Computed values

tetragonal CoAu₅ in P4/mmm
functional: DFT-r2SCAN
remark: metallic, and in good metals electrons carry most of the heat
ratio of bulk to shear moduli (K/G): 6.40
longitudinal wave speed cL: 3.25 km s⁻¹
transverse sound velocity: 1.17 km s⁻¹
mean sound speed: 1.33 km s⁻¹
Debye temperature TD: 155 K
minimum lattice thermal conductivity: 0.48 W/m-K

orthorhombic MnWO₃F₂ in Cmcm
functional: r2SCAN+U
Mn spin moment magnitude (with SOC): 4.17 μB

trigonal YbAg₂Se₂ in P3̄m1
functional: DFT-r2SCAN
color coordinate L*: 57
colour parameter a*: -3
colour coordinate b*: -1
CIELAB chroma: 3

PdPt2Cu3 in P4/mmm
functional: DFT-r2SCAN
shear modulus: 59.4 GPa
Young's modulus of elasticity: 162 GPa
Poisson's ratio ν: 0.36
density: 14.2 g/cm^3
incompressibility K: 198 GPa
universal anisotropy: 1.8

tetragonal TaPdZn₂ in P4/mmm
functional: DFT-r2SCAN
shear modulus: 55.2 GPa
Young's modulus of elasticity: 149 GPa
Poisson's ratio ν: 0.35
density: 11.7 g/cm^3
incompressibility K: 163 GPa
universal anisotropy: 4.7

rhombohedral Y₈InSb₃Te₄ in R3̄m
functional: r2SCAN+rVV10
bulk modulus K: 62 GPa

K2AgIrH6 in P-3m1
functional: PBEsol0+SOC
atomic volume: 14.9 Å³ per atom

C49 zirconium disilicide (001) on trigonal MgBe₂N₂(101̄1)
functional: r2SCAN+rVV10
remark: this method failed a lab check: work of separation
ideal work of separation: 0.69 J/m²

tetragonal Hf₂Co₂SnTe(112) slab in P4̄m2, non-spin-polarized
functional: r2SCAN+rVV10
E_surf: 2.12 J/m²

CdHgSTe in R3m, -3.6% biaxial strain in the (10-10) plane
functional: HISS
calculated minimum vertical band gap: 0.166 eV
ΔE vs. the undeformed cell: 19.92 meV/atom
mean in-plane stress (negative in compression): -2.949 GPa

YNiGa4 in Cmcm
functional: DFT-r2SCAN
resistivity ρ at 300 K: 22.0 μΩ cm

orthorhombic SrCa₂Zn₂ in Cmmm
functional: DFT-r2SCAN
C11: 47.1 GPa
C12: 18.4 GPa
C13: 22.3 GPa
C22: 33.0 GPa
C23: 18.6 GPa
C33: 33.8 GPa

rhombohedral CaPbTe₂ in R3̄m
functional: DD-r2SCANH
calculated band-gap energy: 2.27 eV

Cd4HgZnTe6 in Cm, neutral Zn-on-Cd antisite (site 2 of 4), 36-atom cell, from the pure elements
functional: BLYP
remark: doubtful: it includes the strain energy of another functional's geometry
energy of formation: -0.27 eV

CaGe in Cmcm, (001) surface, ending in CaGe over CaGe
functional: DFT-r2SCAN
work function: 3.27 eV

trigonal Sc₂PdGa₃ in P3m1
functional: DFT-r2SCAN
minimum optical phonon frequency ω_min at the Γ point (imaginary modes negative): 106.7 cm-1

monoclinic C₆H₉TlF₃NO in P2₁/c
functional: rVV10
calculated band-gap energy: 3.29 eV

tetragonal iron monoboride in I4₁/amd
functional: DFT-r2SCAN
calculated band-gap energy: 0.00 eV
observed: FeB (Pnma): band gap = 0 eV (a metal, no gap)

monoclinic Li₂ZnSnS₄ in Pc, electrons
functional: r2SCAN+SOC
thermoelectric power at 900 K and a carrier density of 1e+18 cm⁻³: -633 μV K⁻¹
thermoelectric power at 900 K and a carrier density of 1e+19 cm⁻³: -437 μV K⁻¹
thermoelectric power at 900 K and a carrier density of 1e+20 cm⁻³: -258 μV K⁻¹
thermoelectric power at 900 K and a carrier density of 1e+21 cm⁻³: -126 μV K⁻¹

orthorhombic CaCu₂O₄ in Pmna
functional: DFT-r2SCAN
shear modulus: 39.7 GPa
Young's modulus of elasticity: 104 GPa
Poisson's ratio ν: 0.31
density: 4.51 g/cm^3
incompressibility K: 82.1 GPa
universal anisotropy: 2.4

monoclinic Mg₄ScAl₃Cr₄S₁₆ in P2/m
functional: DFT-HSE06
magnetization M: 0.00 μB per atom

orthorhombic lithium zinc germanate in Pmn2₁
functional: r2SCANh
calculated band-gap energy: 4.79 eV

tetragonal MoPdPt₁₄ in P4/mmm
functional: DFT-r2SCAN
plasma energy ħω_p: 4.42 eV
√⟨v_F²⟩: 2.85 ×10⁵ m/s
ρ0λ product: 8.22 ×10⁻¹⁶ Ω m²
smallest principal plasma frequency: 3.79 eV
ħω_p (max): 4.70 eV
resistivity–mean free path product along the best axis: 7.65 ×10⁻¹⁶ Ω m²

monoclinic Au₄Sn₂Sb in P2₁/m, 119Sn Mössbauer spectrum
functional: DFT-r2SCAN
mean isomer shift δ with respect to CaSnO₃ or SnO₂: 2.49 mm/s

orthorhombic Sr₆MgAl₂ in Immm
functional: DFT-r2SCAN
heat of formation: -0.09 eV/atom

monoclinic arsenic monoselenide in P2₁/c, [010] axis strained uniaxially by +2%
functional: r2SCAN+D3(BJ)
a: 6.726 Å
b-axis length: 14.12 Å
lattice constant c: 9.935 Å
density: 4.722 g/cm^3
⟨dNN⟩: 2.386 Å
minimum distance from As to its nearest neighbors: 2.379 Å
observed: AsSe (P21/c): a = 6.73 Å (single crystal, single-crystal X-ray diffraction, on the paper's own axes); unstrained AsSe (monoclinic, P21/c): density = 4.811 g/cm³

ZrTa6Sn6 in P6/mmm
functional: DFT-r2SCAN
450 nm reflectance: 48 %
550 nm reflectance: 51 %
633 nm reflectance: 53 %
650 nm reflectance: 54 %

monoclinic FeV₂O₆ in C2/m, 600 K
functional: r2SCAN+U
lattice thermal conductivity along the a axis: 2.3 W/m-K
κL along b: 4.1 W/m-K
κL,c: 2.1 W/m-K

triclinic ScW₂Ge in P1̄
functional: DFT-r2SCAN
density: 11.49 g/cm^3
energy relative to competing phases: 80 meV/atom
crystal binding energy relative to isolated atoms: 6.33 eV/atom
electronic density of states at the Fermi level N(EF): 0.42 per eV per atom

hexagonal strontium hydride in P6₃/mmc
functional: DFT-r2SCAN
C11: 87.8 GPa
C12: 48.4 GPa
C13: 17.2 GPa
C33: 53.3 GPa
C44: 35.6 GPa

monoclinic MoReS₄ in C2/m, sheet, 1-layer
functional: rev-vdW-DF2
cleaving energy: 0.36 J/m²

cubic La₃Al₅O₁₂ in Ia3̄d
functional: PBEsol, at the ground state's structure
estimated depth of the Ce³⁺ 5d level below the conduction band edge: 0.27 eV